Computed values

IrLa4Si3 (Pmm2, No. 25) | DFT-r2SCAN | K_0: 69 GPa
PtZnMgO4 (Imma, No. 74) | DFT-r2SCAN | K_0: 162 GPa
TiTa3C4 (I4/mmm) | DFT-r2SCAN | K_0: 323 GPa
SnAg2Mg3 (P4/mmm, No. 123) | DFT-r2SCAN | K_0: 61 GPa
Ti3MnBiGd3O14 (R-3m, No. 166) | DFT-r2SCAN | K_0: 201 GPa
La6GeAs5 (C2/m, No. 12) | r2SCAN+rVV10 | K_0: 69 GPa
BiCuBa (P63/mmc, No. 194) | r2SCAN+rVV10 | K_0: 45 GPa
ZnMg4Ca (Pmma, No. 51) | DFT-r2SCAN | K_0: 37 GPa
Zn4AuCu5 (P4/mmm, No. 123) | DFT-r2SCAN | K_0: 140 GPa
MoAsO4 (Cc) | r2SCAN+U | K_0: 104 GPa
Sn2ScCuS5 (Cmc21, No. 36) | DFT-r2SCAN | K_0: 52 GPa
rocksalt ytterbium(II) selenide (Fm-3m, No. 225) | DFT-r2SCAN | K_0: 56 GPa; vs experiment: bulk modulus = 61 GPa (powder, high-pressure X-ray diffraction)